{"formula": "LaRu2Ga2B", "sg": "P4/mmm", "xc": "r²SCAN with the coupling to phonons", "r2SCAN Sommerfeld coefficient [mJ/(mol K²)]": 3.81}
{"formula": "IrHfSi", "sg": "Pnma", "xc": "GGA-PBE", "modulus of rigidity [GPa]": 113.3, "elastic modulus (E) [GPa]": 289}
{"formula": "CoB₂O₄", "sg": "C2/c", "case": "double counting: following, kelvin: 600", "xc": "PBEsol+DMFT at 600 K", "magnetic-ion contribution to the states at the poorer edge of the DMFT gap (0 if there is no gap or a wide band sets it) [%]": 86, "mean long-time local moment on cobalt in dynamical mean-field theory [μB]": 2.9}
{"formula": "Zn₂Ni₃Ca", "sg": "P6/mmm", "xc": "phonons alone in r²SCAN, at 300 K", "r2SCAN electron mean free path at room temperature [nm]": 10.7}
{"formula": "Rb4ClF3", "sg": "Pm-3m", "xc": "r²SCAN", "remark": "doubtful: it includes the strain energy of another functional's geometry", "RbCl–RbF mixing energy (Fm3̄m endmembers as reference) [meV atom⁻¹]": 101.7}
{"formula": "Be₃NiP₂", "sg": "Pn3̄m", "xc": "r²SCAN", "ΔE_f [eV per atom]": -0.2}
{"formula": "Cr₂Na₃O₄F", "sg": "R3m", "xc": "GGA-PBE", "volumetric mass density [g/cm³]": 3.95, "energy relative to competing phases [meV atom⁻¹]": 27, "cohesive energy E_c [eV per atom]": 4.55}
{"formula": "Bi₄SSe₅", "sg": "Pm", "case": "free-standing 2D crystal, thickness of 2 layers", "xc": "HSE06@PBE", "remark": "doubtful", "surface IP [eV]": 5.8}
{"formula": "CuBiLi₃O₅", "sg": "P1̄", "xc": "r²SCAN", "volumetric mass density [g/cm³]": 6.17, "energy relative to competing phases [meV atom⁻¹]": 50, "cohesive energy E_c [eV per atom]": 3.96}
{"formula": "Hg₂Cu₄Na₂S₅", "sg": "Fmm2", "xc": "r²SCAN", "volumetric mass density [g/cm³]": 5.45, "energy relative to competing phases [meV atom⁻¹]": 72, "cohesive energy E_c [eV per atom]": 3.02}
{"formula": "ZnTe", "case": "pressure: 3 GPa", "experiment": "ZnTe (F-43m) at ambient pressure: shear modulus 23.5 GPa, Young's modulus 60 GPa (polycrystal, 298 K), C11 71.3 GPa (300 K), Poisson's ratio 0.3 (isotropic average of measured elastic constants); ZnTe (cubic, F-43m) at ambient pressure: C12 40.78 GPa (single crystal, 298 K, constant E), C44 30.8 GPa", "xc": "PET-OMAD-S (machine-learned potential)", "Voigt–Reuss–Hill shear modulus [GPa]": 23.24, "Hill Young's modulus E_H [GPa]": 62.14, "c11 [GPa]": 82.22, "c12 [GPa]": 54.10, "c44 [GPa]": 32.55, "polycrystalline Poisson's ratio ν (Hill average)": 0.337}
{"formula": "AgTlY₂", "sg": "Fm3̄m", "xc": "LDA", "cell volume per atom [Å^3/atom]": 24}
{"formula": "3R-RhCuO₂", "case": "-0.8% (0001) biaxial strain", "xc": "r²SCAN", "strain energy [meV atom⁻¹]": 1.216, "average in-plane normal stress (+ tensile, − compressive) [GPa]": -1.832}
{"formula": "Ti₂O₃S", "sg": "C2/m", "xc": "r²SCAN", "net spin moment [Bohr magnetons per atom]": 0.0}
{"formula": "Ce₂SbN", "sg": "R3̄m", "xc": "r²SCAN", "ΔE_f [eV per atom]": -1.3}
{"formula": "ScHfN₂", "sg": "P4/mmm", "xc": "PET-OMAD-S (machine-learned potential)", "isotropic aggregate V_S [km/s]": 4.347, "Debye temperature Θ_D from the average sound velocity [K]": 638.3}
{"formula": "TaTiC₂", "sg": "R3̄m", "xc": "SevenNet-0 (machine-learned potential)", "cell volume per atom [Å^3/atom]": 11}
{"formula": "Bi₂BaNa₄", "sg": "R3m", "xc": "r²SCAN+rVV10", "volumetric mass density [g/cm³]": 4.58, "cohesive energy E_c [eV per atom]": 2.34}
{"formula": "SrMg3Hg", "sg": "P4/nmm", "xc": "r²SCAN", "spectral bandwidth of optical hyperbolicity [eV]": 0.25, "metric chroma (C*)": 3, "L*": 88, "a* value": 2, "b* value": -3, "smallest principal plasma frequency ħω_p [eV]": 1.66}
{"formula": "ZnH₄P₂O₄", "sg": "Pmma", "xc": "r²SCAN", "net spin moment [Bohr magnetons per atom]": 0.0}
{"formula": "A15 AlMo₃", "case": "pressure: 3 GPa", "xc": "EAM (force field)", "cell volume per atom [Å^3/atom]": 16}
{"formula": "SnTiS₃", "sg": "Pnma", "xc": "r²SCAN+rVV10", "net spin moment [Bohr magnetons per atom]": 0.0}
{"formula": "AgCl", "sg": "P63mc", "experiment": "AgCl (Fm-3m): smallest direct gap 5.15 eV (single crystal, direct transition at zone centre)", "xc": "HSE06@PBE", "calculated minimum vertical band gap [eV]": 2.612}
{"formula": "3R-AlCuO₂", "experiment": "hole mass 0.9 m_e (delafossite 3R, single crystal, in the basal plane, 300 K, ARPES)", "xc": "r²SCAN", "effective hole mass m_h* along the direction of smallest mass [m0]": 1.86, "hole effective mass in the heaviest direction [m0]": 5.64, "splitting between the top two valence bands at the VBM [eV]": 1.21, "minimum energy separation to the next conduction band for states near the CBM [eV]": 4.39, "r2SCAN minimum direct VB1–VB2 splitting near the VBM [eV]": 0.95}
{"formula": "Bi₂O₂Se", "sg": "I4/mmm", "experiment": "formation enthalpy -438 kJ/mol (at 298 K, from decomposition pressures)", "xc": "r²SCAN", "ΔE_f [eV per atom]": -1.0}
{"formula": "SbSeBr", "sg": "F4̄3m", "xc": "r²SCAN+rVV10", "electron density-of-states effective mass [m0]": 0.99, "electron effective mass in the lightest direction [m0]": 0.38, "m*_e along the heaviest axis [m0]": 0.38, "energy separation to the next conduction band at the CBM [eV]": 1.05, "hole DOS mass [m0]": 9.021, "effective hole mass m_h* along the direction of smallest mass [m0]": 3.256}
{"formula": "CdSrSbH", "sg": "P6₃mc", "xc": "HSE06", "calculated direct gap E_g^dir [eV]": 1.56}
{"formula": "HoPd2Tl", "sg": "Fm-3m", "xc": "r²SCAN", "volumetric mass density [g/cm³]": 12.46, "energy relative to competing phases [meV atom⁻¹]": 32, "total density of states (TDOS) at E_F [per eV per atom]": 0.47}
{"formula": "Al₃CuNi", "sg": "P3m1", "xc": "PBEsol with the coupling to phonons", "linear specific heat coefficient [mJ/(mol K²)]": 2.66}
{"formula": "KCoMnF7", "sg": "Imma", "xc": "r²SCAN+U", "largest atom-resolved magnetic moment [μB]": 2.59, "μ_0M_s [T]": 0.49, "energy change from FM to the most stable non-FM ordering [meV per magnetic atom]": 4}
{"formula": "HfCsIO₆", "sg": "P4₁22", "xc": "r²SCAN, of the electrons alone, at long wavelengths", "linear birefringence": 0.019, "index of refraction (n)": 1.932}
{"formula": "MnSe₂O₆", "sg": "P2₁/c", "xc": "r²SCAN+U", "largest atom-resolved magnetic moment [μB]": 2.62, "μ_0M_s [T]": 0.28, "energy change from FM to the most stable non-FM ordering [meV per magnetic atom]": 3}